Within r2SCAN, ScWB4 [Pmmm] is found to have a density ρ of 8.27 g/cc, an atomization energy per atom of 6.78 eV atom⁻¹ and a total density of states (TDOS) at EF of 0.29 per eV per atom. RhTe8 [R-3] was studied in r2SCAN+rVV10, where its density ρ equals 6.67 g/cc, its atomization energy per atom equals 2.85 eV atom⁻¹ and its total density of states (TDOS) at EF equals 0.505 per eV per atom. Within r2SCAN, Mg2RuAl [F-43m] is found to have a density ρ of 4.66 g/cc, an energy above the lowest-energy combination of other phases of 190 meV atom⁻¹, an atomization energy per atom of 3.50 eV atom⁻¹ and a total density of states (TDOS) at EF of 0.45 per eV per atom. CsCl-type SrCd ([001]–[110] shear strain: +3.38%) was studied in PBE, where its density of electronic states g(E) within roughly 0.2 eV on either side of the Fermi level equals 0.685 states/eV per atom and its mean magnitude of the group velocity on the Fermi surface equals 5.742 10⁵ m/s. cubic barium fluoride [Fm-3m] was studied in LDA, where its volume equals 18.5 Å^3/atom. In the lab, it shows a volume of 19.86 Å³/atom (diffraction). Within r2SCAN+U, CoHfF6 [P21/c] is found to have a total magnetic moment per atom of 0.00 Bohr magnetons per atom. Within r2SCAN, NaAlSi2N4 [P2_1] is found to have a total magnetic moment per atom of 0.00 Bohr magnetons per atom. A two-dimensional crystal of molybdenum ditelluride was studied in PBE, where its minimum optical phonon frequency ω_min at the Γ point (imaginary modes negative) equals 114.0 cm⁻¹. Al2HfS4 [P-3m1] was studied in an optimally tuned hybrid (PBE-based), where its tuned short-range Hartree–Fock exchange fraction equals 33.5 % and its second central moment of the Wannier function used in the tuning procedure equals 2.18 Å². Within PBEsol, PtAgCu2 [I-4m2] is found to have a minimum optical phonon frequency ω_min at the Γ point (imaginary modes negative) of 134.5 cm⁻¹, a ρab (phonon-limited, 300 K) of 3.384 micro-ohm cm, a phonon resistivity ρph parallel to c at T = 300 K of 3.365 micro-ohm cm, an electron-phonon coupling parameter of 0.128 and an electronic mean free path at T = 300 K of 29.27 nm. A (100) slab of AgAuTe [Cmcm] (t_film = 8.8 Å) was studied in PBEsol, where its γ_surf equals 0.07 J/m^2. InAl2N2As [I-4m2] was studied in PET-OMat-S (machine-learned potential) (remark: without LO-TO splitting), where its highest-frequency Γ mode without LO–TO splitting equals 529 cm⁻¹.